DFT results

| compound | space group | case | theory | remark | result | observed |
|---|---|---|---|---|---|---|
| OsCsF6 | R-3m | +1% [1-100] uniaxial strain | HSE06 | - | mean atomic volume 20 Å³/atom | - |
| ZnPtLa | Pnma | - | r2SCAN | - | 450 nm reflectance 41 %; 550 nm reflectance 50 %; 633 nm reflectance 52 %; 650 nm reflectance 53 % | - |
| Fm-3m Au(111) on P-62m SrAs(10-10) | - | - | r2SCAN+rVV10 with HSE06 band edges | this method failed a lab check: a barrier's change between two metals on one substrate | n-type Schottky barrier height 0.0461 eV; p-type Schottky barrier height 0.525 eV | - |
| SnPdLa | P63/mmc | (11-24) face | r2SCAN | perhaps lowered by a distortion | specific surface energy 0.9 J/m^2 | - |
| Cd2Cs2Te2Se | C2/m | - | r2SCAN+rVV10 shifted to the HSE06 gap | - | refractive index at 589 nm at 18° to the c axis 2.49; refractive index at 589 nm in a direction 14° from the a axis 2.60; refractive index along the b axis at 589 nm 2.69 | - |
| MoNbMg2O6 | R3 | evaluated at temperature T = 600 K | r2SCAN+U | - | κL along a in a single 100 nm grain 3.3 W/mK; b-axis lattice thermal conductivity of a single 100 nm grain 3.3 W/mK; phonon thermal conductivity in the c direction inside one 100 nm grain 3.6 W/mK | - |
| CuAg2Co2 | I4mm | - | EAM (force field) | - | modulus of rigidity (Hill average) 39.31 GPa; Young's modulus (Voigt–Reuss–Hill average) 106.9 GPa; single-crystal elastic constant C11 186.6 GPa; single-crystal elastic constant C12 78.70 GPa; single-crystal elastic constant C13 118.5 GPa; single-crystal elastic constant C33 139.2 GPa | - |
| Ni2Ti2Mg | P4/mbm | - | r2SCAN | - | number of 3d electrons per titanium atom in filled states 3.1; occupied Ti 3d band center relative to the Fermi level -1.94 eV; number of 3d electrons per nickel atom in filled states 8.8; occupied Ni 3d band center relative to the Fermi level -2.46 eV | - |
| ordered Ba0.5Ca0.5Te2 | I422 | - | r2SCAN | - | mean atomic volume 36 Å³/atom | - |
| delafossite AlAgO2 | R-3m | - | r2SCAN | - | mean atomic volume 11 Å³/atom | AlAgO2 (P63/mmc): volume = 11.09 Å³/atom (diffraction) |
| L12 Co3V | - | XPS V 2p signal, reference: vanadium, in space group 229 | r2SCAN | - | binding energy with respect to EF 512.80 eV; core-level shift 0.70 eV; core-level shift excluding final-state screening 0.99 eV; BE shift due to core-hole screening -0.28 eV | - |
| C12H21BrO3 | P-1 | - | HSE06 | - | calculated direct gap Eg^dir 5.98 eV; calculated band-gap energy (incl. SOC) 5.91 eV | - |
| KCoPO4·H2O | Pc | - | r2SCAN+U | - | net spin moment 0.0 μB per atom | - |
| Ir3HfB4 | P63/m | neutral Hf(Ir), 32-atom simulation cell | r2SCAN | - | mean outward relaxation of the nearest neighbours around the defect 0.057 Å; maximum change in position of a host atom 0.265 Å | - |
| InAsTe3 | R3m | - | r2SCAN+rVV10 | - | calculated density 6.40 g/cc; energy relative to the most stable decomposition products 41 meV/atom; atomisation energy per atom 2.82 eV/atom | - |
| HoTlSe2 | R-3m | CB electrons | r2SCAN + SOC | - | maximum power factor divided by relaxation time at 300 K with a Seebeck coefficient magnitude of at least 100 μV/K 21 ×10¹⁰ W/(m K² s) | - |
| hollandite-type MnO2 | - | (110) face, film thickness 13.7 Å | HISS | not the ground state | maximum local spin moment 2.804 μB | - |
| Mg2CaSr3Ba2Si4O16 | P3m1 | - | r2SCAN | - | energy separation between the two highest valence bands 0.03 eV | - |
| Zr4GeP | P4/mcc | (001) face, terminated by half a layer of GeP over 4 Zr | r2SCAN | - | specific surface energy 1.9 J/m^2 | - |
| Ga8Cu2Ca | I4/mmm | start: r²SCAN | G0W0@r2SCAN | - | G0W0 electron lifetime at 2 eV 14.5 fs; G0W0 electron inelastic mean free path at 2 eV 9.1 nm; G0W0 quasiparticle lifetime of holes 2 eV below the Fermi level 11.6 fs; hole IMFP at 2 eV (G0W0) 9.0 nm; G0W0 electron inelastic mean free path at 5 eV 1.8 nm | - |
| Sn4Cd4AgRh4Li3 | P-42m | - | r2SCAN+rVV10 | - | ΔEf -0.3 eV/atom | - |
| BiMnBaF | P4/nmm | (101) face, terminated by Ba over MnF | r2SCAN+rVV10 | - | Ba surface-atom displacement along the outward normal, referenced to the slab center -0.27 Å | - |
| Ga2Fe4VTa | I4/mmm | - | r2SCAN | - | calculated density 10.22 g/cc; mean distance to the closest neighbouring atom 2.504 Å; a 5.709 Å; c 5.929 Å; average distance from the Fe site to its 14 nearest neighbors 2.670 Å | - |
| Zn2HgMgS4 | I-42m | Al(Mg), under the most favorable growth conditions for the defect | r2SCAN with HSE06 band edges | - | E_f(q = +1, EF = E_VBM) -1.49 eV; E_f(q = 0, EF = E_VBM) 1.16 eV; E_f(q = -1, EF = E_VBM) 4.32 eV | - |